Comparing methods with experiment: Néel temperature

rhodochrosite (MnCO3) (R-3c)
- lab: 32.5 K
- calculated, r²SCAN+U: 27 K
- calculated, r²SCAN+U fit to orders, Monte Carlo: 27 K

Cs4Ni3F10 (Cmce)
- lab: 15 K
- calculated, r²SCAN+U: 16 K

tetragonal KMnF3 (I4/mcm)
- lab: 86.6 K (by photopyroelectric calorimetry, on a single crystal)
- calculated, r²SCAN+U: 81 K
- calculated, r²SCAN+U fit to orders, Monte Carlo: 80 K

CsVI3 (P63/mmc)
- lab: 32 K (CsNiCl3 type, interchain ordering)
- lab: 34.8 K (by neutron scattering)
- calculated, r²SCAN+U+rVV10: 27 K

Gd2BiO2 (I4/mmm)
- lab: 10.1 K (ThCr2Si2 type)
- calculated, DFT (r2SCAN): 16 K

BaCoOS (Cmcm)
- lab: 222 K (from specific heat and magnetic susceptibility)
- calculated, DFT (r2SCAN): 183 K

maricite NaFePO4
- lab: 50 K (olivine, specific heat)
- calculated, r²SCAN+U: 24 K

CoBr2·6H2O (C2/m)
- lab: 3.2 K (monoclinic)
- calculated, r²SCAN+U+rVV10: 4.5 K

BaFe2As2 (I4/mmm)
- lab: 133 K (ThCr2Si2 type, approximate, Fe sublattice ordering)
- lab: 143 K (polycrystal, neutron diffraction)
- calculated, r²SCAN linear response, Monte Carlo: 247 K

CoAs2O6 (P-31m)
- lab: 20 K
- calculated, r²SCAN+U: 19 K

BaMn2O3 (Immm)
- lab: 184 K (from the heat capacity, on a single crystal)
- calculated, r²SCAN+U fit to orders, Monte Carlo: 130 K